Computed values

B1WC predicts that substitutional As on the N site in chalcopyrite ZnSnN2 (I-42d, No. 122) (site fraction 1/16) (remark: doubtful) has a calculated widest gap near the Fermi level of 0.383 eV and a calculated gap between filled and empty levels of 0.383 eV.
revM11 gives MgZnSe2 (Cm, No. 8) a calculated widest gap near the Fermi level of 7.356 eV and a calculated gap between filled and empty levels of 7.356 eV.
HSE06+D3(BJ) gives a neutral Se-on-S antisite defect in Ga4Se3S (Pmn2_1, No. 31) (32 atoms per supercell) a calculated widest gap near the Fermi level of 1.994 eV and a calculated gap between filled and empty levels of 1.994 eV.
In experiments on undoped Cu2GeS3 (Cc), the band gap is 1.59 eV (exciton photoluminescence). GGA-PBEsol predicts that substitutional Si on the Ge site in Cu2GeS3 (Cmc2_1, No. 36) (site fraction 1/6) has a calculated widest gap near the Fermi level of 0.470 eV and a calculated gap between filled and empty levels of 0.470 eV.
In the lab, undoped CuGaTe2 (I-42d) shows a band gap of 1.24 eV (at about 300 K). evGW0@r2SCAN predicts that substitutional Ag on the Cu site in chalcopyrite CuGaTe2 (Ag doping level: 10%) has a calculated widest gap near the Fermi level of 1.036 eV and a calculated gap between filled and empty levels of 1.036 eV.
Measurements on ZrSe3 (P21/m) find an optical gap of 1.2 eV (ZrSe3 type, optical absorption). r2SCAN+rVV10 gives ZrSe3 (P2_1/m, No. 11) a calculated widest gap near the Fermi level of 0.605 eV and a calculated gap between filled and empty levels of 0.605 eV.
HSE gives Rb2Zn3S4 (Ibam) a calculated widest gap near the Fermi level of 3.737 eV and a calculated gap between filled and empty levels of 3.737 eV.
HISS predicts that a neutral C-site vacancy in a sheet of CBiO3 (40 atoms per supercell) (remark: doubtful) has a calculated widest gap near the Fermi level of 2.114 eV.
HSE predicts that a neutral Pb-site vacancy (site 1 of 6) in Pb6Cd2SeTe7 (Pm, No. 6) (32 atoms per supercell) has a calculated widest gap near the Fermi level of 0.851 eV and a calculated gap between filled and empty levels of 0.000 eV.
HSE predicts that substitutional Ga on the Zn site (site 1 of 3) in HgZn2O3 (Fdd2, No. 43) (site fraction 1/8) (remark: doubtful) has a calculated widest gap near the Fermi level of 0.517 eV.
Experimentally, undoped CuGaO2 (R-3m) has a band gap of 2.55 eV (powder, optical absorption). PBEsol+SOC gives Mo substituting for Ga in delafossite CuGaO2 (R-3m) (14.3% Mo) (remark: doubtful) a calculated widest gap near the Fermi level of 0.523 eV.
HSE predicts that Cu2MnSiSe4 (Pmn21) has a calculated widest gap near the Fermi level of 1.876 eV, a calculated gap between filled and empty levels of 1.876 eV and a largest spin moment on one atom of 4.514 μB.